Reported measurements

Researchers measured RbMnSb (P4/nmm, Z = 2, diffraction) and found that its unit cell volume is 190 Å³. When LuTl3 (Pm-3m, Z = 1) is measured, the unit cell volume is 100 Å³. When Cs3Nb2Cl9 (hexagonal, K3W2Cl9-related, P63/mmc, 28 atoms per cell) is measured, the unit cell volume is 819 Å³. When In3Co (P42/mnm, Z = 4, diffraction) is measured, the unit cell volume is 331 Å³. When CeFe9Si4 (tetragonal, ordered NaZn13-derived, I4/mcm, 56 atoms per cell, single crystal, 296 K, single-crystal XRD) is measured, the unit cell volume is 726 Å³. When H9C4N2Cl (C2/c, 128 atoms per cell, 293 K, diffraction) is measured, the unit cell volume is 1220 Å³. When Dy2O3 (cubic, Ia-3, 80 atoms per cell) is measured, the unit cell volume is 1220 Å³. When HgBa2Ca2Cu3O8 (Hg-1223, tetragonal, P4/mmm, 16 atoms per cell) is measured, the unit cell volume is 235 Å³.